{"formula": "P4SiSnZn2", "sg": "I-4, tetragonal", "xc": "LDA", "remark": "without LO-TO splitting", "highest-frequency Γ mode without LO–TO splitting [cm^-1]": 469}
{"formula": "BiNa2SeTe3Y", "sg": "Pm, monoclinic", "case": "+1% biaxial strain in the (010) plane", "xc": "GGA-PBEsol", "remark": "without LO-TO splitting", "highest-frequency Γ mode without LO–TO splitting [cm^-1]": 179}
{"formula": "Al4N3P", "sg": "P3m1", "case": "at 12 GPa", "xc": "HSE", "remark": "without LO-TO splitting", "highest-frequency Γ mode without LO–TO splitting [cm^-1]": 844}
{"formula": "O4SnZr", "sg": "Cmmm, orthorhombic", "case": "at 2 GPa", "xc": "PET-OMAD-S (machine-learned potential)", "remark": "without LO-TO splitting", "highest-frequency Γ mode without LO–TO splitting [cm^-1]": 747}
{"formula": "LiOH", "sg": "P4/nmm", "xc": "r2SCAN+rVV10", "remark": "without LO-TO splitting", "highest-frequency Γ mode without LO–TO splitting [cm^-1]": 3835, "experiment": "highest zone-centre phonon = 3678 cm⁻¹ (powder, infrared absorption)"}
{"formula": "AlGaTe2", "sg": "Cm", "xc": "rVV10", "remark": "without LO-TO splitting", "highest-frequency Γ mode without LO–TO splitting [cm^-1]": 357}
{"formula": "Hf3WO8", "sg": "Immm", "case": "on the lattice of Ir3WO8", "xc": "r²SCAN", "remark": "without LO-TO splitting", "highest-frequency Γ mode without LO–TO splitting [cm^-1]": 943}
{"formula": "MgSe6Zn5", "sg": "Pmm2, orthorhombic", "xc": "GGA-PBEsol", "remark": "without LO-TO splitting", "highest-frequency Γ mode without LO–TO splitting [cm^-1]": 301}
{"formula": "3R-molybdenum(IV) sulfide", "case": "-1% uniaxial strain along [1-100]", "xc": "rVV10", "remark": "without LO-TO splitting", "highest-frequency Γ mode without LO–TO splitting [cm^-1]": 442, "experiment": "unstrained MoS2 (P63/mmc): highest zone-centre phonon = 470 cm⁻¹ (300 K, infrared reflectivity)"}
{"formula": "Cs2Li2O4Th", "sg": "C2/m, monoclinic", "case": "on the lattice of Rb2Li2ThO4", "xc": "r²SCAN", "remark": "without LO-TO splitting", "highest-frequency Γ mode without LO–TO splitting [cm^-1]": 584}
{"formula": "Zn8SeTe7", "sg": "P-42m", "xc": "Stillinger-Weber (force field)", "remark": "without LO-TO splitting", "highest-frequency Γ mode without LO–TO splitting [cm^-1]": 299}
{"formula": "Ru2GeGa", "sg": "P4/mmm", "xc": "GGA-PBEsol", "remark": "without LO-TO splitting", "highest-frequency Γ mode without LO–TO splitting [cm^-1]": 245}